r²SCAN predicts that NiGa2 (P-3m1) has a lowest optical phonon at the zone centre (negative if imaginary) of 80.65 cm⁻¹.
PET-OMat-S (machine-learned potential) gives AuCu2In (P3m1) (remark: doubtful: it relaxed to a cell whose proportions differ from the given one's by over 8%) a lowest optical phonon at the zone centre (negative if imaginary) of 58.17 cm⁻¹.
LDA predicts that cubic SrF2 (Fm-3m) has a lowest optical phonon at the zone centre (negative if imaginary) of 244.7 cm⁻¹.
GGA-PBEsol gives TaMoN2 (Imm2) a lowest optical phonon at the zone centre (negative if imaginary) of 200.5 cm⁻¹, an electron-phonon coupling constant λ of 0.528 and an electrons' mean free path at 300 K of 5.645 nm.
LDA predicts that BiNbC2 (R3m) has a lowest optical phonon at the zone centre (negative if imaginary) of 66.17 cm⁻¹.
PET-OMAD-S (machine-learned potential) gives ordered W0.75Mo0.25O3 (P4) (under biaxial strain of -1% in the (001) plane) a lowest optical phonon at the zone centre (negative if imaginary) of -93.21 cm⁻¹.
GGA-PBEsol gives InAl2N2As (I-4m2) a lowest optical phonon at the zone centre (negative if imaginary) of 113.1 cm⁻¹.
PET-OMat-S (machine-learned potential) gives ordered Ta0.5Nb0.5N (P-6m2) a lowest optical phonon at the zone centre (negative if imaginary) of 170.3 cm⁻¹.
Experimentally, unstrained Re (P63/mmc) has a resistivity of 17.5 μΩ cm (single crystal, in the basal plane, 275 K) and an electron–phonon coupling constant of 0.46 (by McMillan's formula). Experimentally, unstrained Re (hcp, P63/mmc) has a resistivity of 17.63 μΩ cm (single crystal, along c, 300 K). r²SCAN predicts that hexagonal close-packed Re (under biaxial strain of +2.4% in the (0001) plane) has a lowest optical phonon at the zone centre (negative if imaginary) of 52.06 cm⁻¹, a resistivity from phonons at 300 K (in the basal plane) of 30.84 μΩ cm, a resistivity from phonons at 300 K (along c) of 21.37 μΩ cm, an electron-phonon coupling constant λ of 1.168 and an electrons' mean free path at 300 K of 2.679 nm.
As measured, NaCoO2 (R-3m) at ambient pressure has a thermal conductivity of 37 W/(m K) (in the basal plane, 300 K). GGA-PBEsol gives O3-NaCoO2 (R-3m) (at 7.5 GPa) a lowest optical phonon at the zone centre (negative if imaginary) of 225.2 cm⁻¹, a mean lattice thermal conductivity at 300 K of 46.49 W/(m K), a lattice thermal conductivity across the c axis at 300 K of 60.38 W/(m K), a lattice thermal conductivity along the c axis at 300 K of 18.69 W/(m K) and a mean lattice thermal conductivity at 300 K with a single isotope of each element of 46.52 W/(m K).
r²SCAN gives a two-dimensional structure of YCl3 a lowest optical phonon at the zone centre (negative if imaginary) of 57.73 cm⁻¹.
GGA-PBEsol gives TiWCuNi (F-43m) a lowest optical phonon at the zone centre (negative if imaginary) of 58.40 cm⁻¹.
PW91 predicts that TiAgAl2 (P4/mmm) has a lowest optical phonon at the zone centre (negative if imaginary) of 145.8 cm⁻¹.
GFN1-xTB (tight binding) gives ordered Sn0.25Si0.75 (P-4m2) (under biaxial strain of +2% in the (110) plane) a lowest optical phonon at the zone centre (negative if imaginary) of 79.88 cm⁻¹.
GGA-PBEsol gives RuMo (P-3m1) a lowest optical phonon at the zone centre (negative if imaginary) of 68.88 cm⁻¹.
GGA-PBEsol predicts that Hf2ZrC2N (P3m1) has a lowest optical phonon at the zone centre (negative if imaginary) of 115.2 cm⁻¹, a resistivity from phonons at 300 K (in the basal plane) of 9.546 μΩ cm, a resistivity from phonons at 300 K (along c) of 14.40 μΩ cm, an electron-phonon coupling constant λ of 0.294 and an electrons' mean free path at 300 K of 14.90 nm.
GGA-PBEsol gives KO3Br (R3m) a lowest optical phonon at the zone centre (negative if imaginary) of 99.34 cm⁻¹.
GGA-PBEsol gives AlBNP (P3m1) ([1-100] axis strained by -1.5%, remaining dimensions unchanged) a lowest optical phonon at the zone centre (negative if imaginary) of 176.9 cm⁻¹.
GGA-PBEsol predicts that ZrTaN2 (P-6m2) has a lowest optical phonon at the zone centre (negative if imaginary) of 144.1 cm⁻¹, a resistivity from phonons at 300 K (in the basal plane) of 29.54 μΩ cm, a resistivity from phonons at 300 K (along c) of 13.22 μΩ cm, an electron-phonon coupling constant λ of 0.407 and an electrons' mean free path at 300 K of 6.845 nm.
Measurements on unstrained Ti (P63/mmc) find a resistivity of 48 μΩ cm (single crystal, along c, 273 K) and an electron–phonon coupling constant of 0.38 (by McMillan's formula, from Tc and Debye temperature, mu* = 0.13). Measurements on unstrained Ti (α, hexagonal close-packed, P63/mmc) find a resistivity of 45.35 μΩ cm (single crystal, in the basal plane, 298 K). r²SCAN gives alpha-Ti (under biaxial strain of -3.6% in the (0001) plane) a lowest optical phonon at the zone centre (negative if imaginary) of 134.5 cm⁻¹, a resistivity from phonons at 300 K (in the basal plane) of 46.93 μΩ cm, a resistivity from phonons at 300 K (along c) of 41.36 μΩ cm, an electron-phonon coupling constant λ of 0.478 and an electrons' mean free path at 300 K of 3.224 nm.
PET-OMAD-S (machine-learned potential) predicts that ZrWAlC (P-6m2) has a lowest optical phonon at the zone centre (negative if imaginary) of 65.24 cm⁻¹.
GGA-PBEsol gives tetragonal PbTiO3 (P4mm) a lowest optical phonon at the zone centre (negative if imaginary) of 92.52 cm⁻¹.
GGA-PBEsol predicts that ordered Mg0.5Hg0.5Se (P3m1) has a lowest optical phonon at the zone centre (negative if imaginary) of 31.43 cm⁻¹, a mean lattice thermal conductivity at 300 K of 2.069 W/(m K), a lattice thermal conductivity across the c axis at 300 K of 2.378 W/(m K), a lattice thermal conductivity along the c axis at 300 K of 1.451 W/(m K) and a mean lattice thermal conductivity at 300 K with a single isotope of each element of 2.093 W/(m K).
PET-MAD-S 1.6 (machine-learned potential) predicts that Ta2NbN3 (P-6m2) has a lowest optical phonon at the zone centre (negative if imaginary) of 119.6 cm⁻¹.